Ca2Ge(001) (Pnma) deposited on Ca2Si(001) (Pnma) by r2SCAN+rVV10 with HSE06 band edges -> valence offset (film less substrate) 0.118 eV, conduction offset (film less substrate) 0.136 eV
RuAcSr2O6 (P2_1/c) by r²SCAN -> field gradient Vzz (Sr) -5.71 ×10²¹ V/m², field gradient's asymmetry (Sr) 0.50, quadrupole coupling size (Sr) 42.1 MHz, highest NQR line (Sr) 6.87 MHz, field gradient Vzz (Ac) 12.1 ×10²¹ V/m², field gradient's asymmetry (Ac) 0.66
GaMgLi2 (Fm-3m) by r²SCAN -> electron-phonon coupling constant λ 0.463, electrons' mean free path at 300 K 10.83 nm
AuRb4O (Cmcm) by r2SCAN+rVV10 -> nearest neighbours (Rb–O) 2.60 Å, nearest neighbours (Rb–Au) 3.58 Å
ThZnN2 (R-3m) by r²SCAN -> field gradient Vzz (Zn) -21.3 ×10²¹ V/m², field gradient's asymmetry (Zn) 0.00, quadrupole coupling size (Zn) 62.8 MHz, highest NQR line (Zn) 18.8 MHz, field gradient Vzz (Th) 60.0 ×10²¹ V/m², field gradient's asymmetry (Th) 0.00
Pd8ScSb2 (C2/m) by r²SCAN -> resistivity times mean free path along worst axis 31.1 ×10⁻¹⁶ Ω m²
Zn3CuSr2 (Fmmm) by r²SCAN -> resistivity times mean free path along worst axis 17.6 ×10⁻¹⁶ Ω m²
CaTiGe (P4/nmm) by r²SCAN -> net magnetic moment 0.52 μB per atom
UCu2Si2 (I4/mmm) by r²SCAN -> interband ε2 (0.5 eV) 55, interband ε2 (0.75 eV) 43, interband ε2 (1 eV) 38, interband ε2 (1.25 eV) 24, interband ε2 (1.5 eV) 18, interband ε2 (2 eV) 21
Ti3VCN3 (R3m) by PBEsol -> formation energy -1.55 eV per atom
PtN2O6 (P2_1/c) by r2SCAN+rVV10 -> isochoric specific heat at 298 K 0.422 J/(g K)
Ge2N2O (Cmc21), +3.38% shear strain between [100] and [010] by r²SCAN -> mean electron effective mass 0.32 electron masses
ordered In0.75Ga0.25P (Pmm2), at the lattice parameters of In3GaAs4 by HSE06 -> theoretical band gap 0.90 eV [experiment: In0.75Ga0.25P (P63mc): band gap = 1.6 eV (nanostructure, 10 K, photoluminescence assigned to band-to-band emission)]
GaRhLa (P4/nmm) by r²SCAN -> mean Bader basin volume (La) 26.1 Å³, mean Bader basin volume (Rh) 19.6 Å³, mean Bader basin volume (Ga) 21.8 Å³
RhTi2 (I4/mmm) by r²SCAN -> elastic constant (C11) 311 GPa, elastic constant (C12) 108 GPa, elastic constant (C13) 121 GPa, elastic constant (C33) 250 GPa, elastic constant (C44) 101 GPa, elastic constant (C66) 82.0 GPa
NiCo (Pmmn) by r²SCAN -> resistivity times mean free path along worst axis 8.90 ×10⁻¹⁶ Ω m², spin polarisation of current 57 %